DFT results

When CdSe (R3m) is calculated with PET-OMat-S (machine-learned potential), the mean atomic volume is 30 Å^3/atom. In the lab, CdSe (P63mc) shows a volume of 28.05 Å³/atom (diffraction).

We ran DFT (r2SCAN) on ScZr₂P₃ (Pnma) and found that its mean Sc Bader volume is 10.5 Å3, its mean Zr Bader volume is 13.5 Å3 and its mean P Bader volume is 24.6 Å3.

When Rh₂WIn (P4/mmm) is calculated with DFT (r2SCAN), the plasma frequency is 5.81 eV, the vF,rms is 6.50 ×10⁵ m/s, the figure of merit ρ0λ is 10.0 ×10⁻¹⁶ Ω m², the smallest intraband plasma frequency is 5.74 eV, the maximum Drude plasma frequency is 5.94 eV and the ρ × λ (best axis) is 9.68 ×10⁻¹⁶ Ω m².

We ran r2SCAN+U on Ca₂YMoO₆ (C2/m) and found that its ΔE to next VB (same spin) is 1.61 eV.